When In2S3 (R-3c) is measured, the volume is 21.83 Å³/atom (diffraction). In2S3 (space group Imm2) was studied in r²SCAN+rVV10, where its mean atomic volume equals 25.9 Å3/atom.
Within MACE-MPA-0+D3(BJ) (machine-learned potential), strontium calcium oxide (SrCaO₂) (space group #164) ((3,3) superlattice) is found to have a mean atomic volume of 15.4 Å3/atom.
intermetallic Nb₄Cr (space group #87) was studied in PBEsol, where its mean atomic volume equals 16.2 Å3/atom.
Within PBEsol, gallium chromium nitride (GaCr₁₂N₆) (space group #148) is found to have a mean atomic volume of 9.5 Å3/atom.